Computed values

Calculations on a 2D slab of CdI2-type hafnium(IV) selenide (3-layer) with PET-MAD-S 1.6+D3(BJ) (machine-learned potential) yield a cleavage energy E_cl of 0.3 J/m².
Calculations on Ta4Ir7Si6 (Im-3m) (no spin) with PBE yield a mean atomic volume of 15 Å3/atom.
Calculations on YBiO2Br2 (P4mm) with HSE06 yield a calculated minimum direct band gap of 3.78 eV.
Calculations on LaIr2Si2 (I4/mmm) with PBEsol yield an electron-phonon resistivity at 300 K along the direction of highest conductivity of 12.96 μΩ-cm, a maximum-to-minimum directional resistivity ratio of 2.59, a phonon-limited electrical resistivity at 77 K from the Ziman formula of 3.16 μΩ-cm, a phonon-limited temperature coefficient of resistivity α (300 K) of 0.38 % per K, a Drude relaxation time at 300 K of 13.9 fs and a ħω_p (PBEsol) of 4.01 eV.
Calculations on NaMnO2 (I41/amd) with r²SCAN+U yield a calculated minimum direct band gap of 1.95 eV.
Calculations on Si3 Sn1 (#115) (-2.4% strain applied along the [100] axis) with r²SCAN (remark: doubtful: the gap is so narrow that the bands may be crossed or inverted) yield a calculated smallest direct gap of 0.405 eV.
Calculations on CdTa2O6 (Cmc21) with r²SCAN yield a mean atomic volume of 12 Å3/atom.
Calculations on Ti3CrFe4 (Im-3m) with PBEsol yield a volumetric mass density of 7.25 g/cm³ and a DOS at the Fermi level of 1.34 per eV per atom.
With r²SCAN+U+rVV10, we obtain for FeOBr (P21/c) a mean atomic volume of 21 Å3/atom.
Calculations on 4H-SiC:Al,N ([Al] = 10^19.5 cm⁻³, [N] = 10^19 cm⁻³, growth temperature 1600 °C, anion share 1) with our DFT code (r²SCAN) yield a base-10 logarithm of the hole concentration per cm³ of 18.43, a thermal ionisation energy of the acceptor of 0.160 eV, a log₁₀(solubility/cm⁻³) of 20.10 and a dopant supersaturation of -0.275 eV.
With r²SCANh, we obtain for delafossite CuFeO2 (R-3m) a mean atomic volume of 11 Å3/atom. As measured, it has a volume of 11.41 Å³/atom (diffraction).
With vdW-DF-cx, we obtain for γ-titanium monoaluminide (#123) (at 20 GPa) a calculated E_g of 0.0 eV. Experiment gives TiAl (phase not stated) at ambient pressure a band gap of 0 eV (metallic, no gap).
With PBEsol, we obtain for C3 K2 O7 (#5) a mean atomic volume of 14 Å3/atom.
Calculations on Ca1 H5 Y1 (#123) with r²SCANh yield a calculated minimum direct band gap of 2.12 eV and a volumetric mass density of 3.11 g/cm³.
With r²SCAN, we obtain for Hf1 Ir1 Ni1 (#62) a mean atomic volume of 15 Å3/atom.
Calculations on C1 Nb1 Ti1 (#160) with PET-MAD-S 1.6 (machine-learned potential) yield a formation energy per atom of -0.7 eV per atom.
With r²SCAN+U, we obtain for Cr1 Mg1 Mo1 O4 (#74) a min ω_opt(Γ) over both magnetic orders of 147 cm-1 and a spin-phonon frequency shift Δω at Γ of 108 cm-1.
With r²SCAN, we obtain for Li6MgBr6Cl2 (Cm) (remark: without LO-TO splitting) a highest Γ-point phonon frequency of 395 cm-1.
With HSE06, we obtain for Ca1 Cu1 P1 (#194) a mean atomic volume of 19 Å3/atom.
Calculations on YbCuBi (P63/mmc) with HSE06 yield a calculated E_g of 0.0 eV.
With PBE linear response, Monte Carlo, we obtain for Ni2 O6 Tc1 Ti1 (#148) (transition: Néel) a T_N (linear response) of 473 K.
Calculations on Li1 Mn1 P1 (#129) with r²SCAN yield a volumetric mass density of 3.26 g/cm³, a decomposition energy ΔE_d (compound minus competing phases) of -100 meV atom⁻¹ and a cohesive energy of 3.49 eV per atom. When Li1 Mn1 P1 (P4/nmm) is measured, the density is 3.05 g/cm³ (Li1 Mn1 P1 type, measured density).
Calculations on K2ZrS3 (Cmc21) (gap: HSE06, wavelength: 589, thickness: 500) with r²SCAN+rVV10 with independent particles and HSE06's gap, where absorption reaches 1 per μm yield a photon energy at which the absorption coefficient reaches 1 μm⁻¹ of 2.77 eV.
Calculations on Pt1 Ru1 Si2 Ti1 (#119) (fixed ZrRuPtSi2 cell) with PET-OMat-S (machine-learned potential) yield a minimum optical phonon frequency ω_min at the Γ point (imaginary modes negative) of 45.30 cm-1.
Calculations on Na2TaNbO6 (R-3) with r²SCAN yield a volumetric mass density of 5.39 g/cm³, a decomposition energy ΔE_d (compound minus competing phases) of 15 meV atom⁻¹ and a cohesive energy of 6.16 eV per atom.
Calculations on rubidium germanium tribromide (#160) with r²SCAN+rVV10 with independent particles and HSE06's gap yield an electronic contribution to the relative permittivity at the independent-particle level of 5.50, a variation of the optical absorption onset with polarisation of 0.11 eV and an absorption coefficient at 589 nm of 7.83 per μm.
With VASP (PBE+U), we obtain for beryllium complexed with phosphorus in Al8Ga27In1N36 a trap energy measured from the top of the valence band of 0.8757 eV, a DLTS peak temperature T_m of 381 K, an E_em of 2.30 eV and a C_n,rad of 0.853 10⁻¹³ cm³/s.
Calculations on S1 Te1 Zn2 (#156) (+1% equibiaxial strain in (0001)) with PBEsol yield a mean atomic volume of 24 Å3/atom.
Calculations on TlCu2Se2 (I4/mmm) with PET-OMAD-S (machine-learned potential) yield a mean atomic volume of 20 Å3/atom.
With r²SCAN+rVV10, we obtain for Cl5 I3 Si1 Ta1 (#6) a volumetric mass density of 3.94 g/cm³ and a cohesive energy of 3.55 eV per atom.
With PBE+D3(BJ), we obtain for a 2D slab of Mo1 S6 W2 (#8) (2-layer) a cleavage energy E_cl of 0.6 J/m².
Calculations on beta-cristobalite silicon dioxide (#122) (-2% strain applied along the [001] axis) with WC yield a CBM effective mass of 0.56 m0. As measured, SiO2 (amorphous) has an electron mass of 0.5 m_e (film, tunnelling effective mass, thermally grown thin oxide, Fowler-Nordheim tunnelling).